Computed values

In4Ga4SSe7 (P1) by EV93 → theoretical largest Eg near the Fermi energy 1.112 eV, theoretical E_gap (HOMO-LUMO) 1.112 eV
alpha-cadmium diphosphide, phosphorus-site gallium (site 2 of 2), 1 out of 16 by HSE → theoretical largest Eg near the Fermi energy 0.910 eV, theoretical E_gap (HOMO-LUMO) 0.910 eV; vs measured: undoped CdP2 (phase not stated): band gap = 2.02 eV
ordered In0.25Al0.75P0.5Sb0.5 (#35) by r²SCAN → theoretical largest Eg near the Fermi energy 0.868 eV, theoretical E_gap (HOMO-LUMO) 0.868 eV
magnesium lead manganese oxide Mg2PbMnO6 (#146) by EV93 → theoretical largest Eg near the Fermi energy 1.369 eV, theoretical E_gap (HOMO-LUMO) 1.369 eV
LiH3Se2O6 (Pc), neutral O vacancy (site 3 of 6), 48-atom cell by r2SCAN0 → theoretical largest Eg near the Fermi energy 5.593 eV, theoretical E_gap (HOMO-LUMO) 5.593 eV; vs measured: undoped LiH3Se2O6 (Pc): optical gap = 4.9 eV (single crystal, 298 K, approximate value, optical absorption edge)
zinc molybdate (#13), molybdenum-site rhodium, 1 out of 4 by SCAN+rVV10 (remark: doubtful) → theoretical largest Eg near the Fermi energy 1.065 eV; vs measured: undoped ZnMoO4 (wolframite, P2/c): band gap = 3.22 eV
Cu2SiS3 (#43) by HSE12 → theoretical largest Eg near the Fermi energy 2.636 eV, theoretical E_gap (HOMO-LUMO) 2.636 eV; vs measured: Cu2SiS3 (Cc): band gap = 2.56 eV (powder)
RhTeBr, neutral tellurium-site vacancy in a sheet, simulation box of 36 atoms by HISS (remark: doubtful: a hybrid seldom loses a moment, so this one has probably kept a false state from its start) → theoretical largest Eg near the Fermi energy 0.769 eV, theoretical E_gap (HOMO-LUMO) 0.769 eV, total magnetic moment per cell 0.000 μB, maximum site-projected spin moment 0.815 μB
tin selenide SnSe5 (#12), tin-site lead, 1 out of 6 by HSE06+D3(BJ) → theoretical largest Eg near the Fermi energy 0.481 eV, theoretical E_gap (HOMO-LUMO) 0.481 eV
spinel nickel germanate by r2SCANh → theoretical largest Eg near the Fermi energy 3.341 eV, theoretical E_gap (HOMO-LUMO) 3.341 eV, maximum site-projected spin moment 1.723 μB; vs measured: ordered moment = 2.2 μB (cubic, for Ni, 4.2 K)